Computed values

When cristobalite-type NOP (space group #24) is calculated with a calculation of effective masses (r2SCAN on HSE06's structure, without spin-orbit coupling), the mean hole mass is 2.34 mₑ, the density-of-states mass of the electrons is 0.87 mₑ, the electron mass in the lightest direction is 0.69 mₑ, the electron mass in the heaviest direction is 0.88 mₑ, the electrons' distance to the next band at their edge is 0.18 eV and the density-of-states mass of the holes in r2SCAN is 2.34 mₑ.

We ran PBEsol on Si3GeSn2 (space group Imm2) (+1.5% biaxial strain in the (001) plane) and found that its lattice constant a is 4.181 Å, its lattice constant b is 4.196 Å, its lattice constant c is 17.30 Å, its density is 4.314 g/cm³, its mean distance to the nearest neighbour is 2.512 Å and its shortest distance from Ge to its first shell of neighbours is 2.464 Å.

We ran PBE on C (space group Fd-3m) (+2% biaxial strain in the (001) plane, other dimensions held) and found that its calculated smallest direct gap is 5.201 eV. Experimentally, unstrained C (Fd-3m) has a smallest direct gap of 7.3 eV (ultraviolet reflectance with Kramers-Kronig analysis).

When LiCe2N3 (space group Immm) is calculated with HSE06, the calculated least direct gap is 2.35 eV.

When GaTe (space group R3m) is calculated with HSE06, the calculated least direct gap is 1.44 eV. When GaTe (P63/mmc) is measured, the smallest direct gap is 1.45 eV (film, optical transmission).

When tetragonal BaBeF4 (space group #141) is calculated with r2SCAN+rVV10, the static dielectric constant is 5.5.

We ran r2SCANh on triclinic CrFeO7P (space group #1) and found that its magnetic moment is 0.00 μB/atom.

We ran r2SCAN+rVV10 on Pb2ZnF6 (space group Cmce) and found that its density is 8.16 g/cm³, its energy above competing phases is -15 meV/atom and its cohesive energy is 4.08 eV/atom.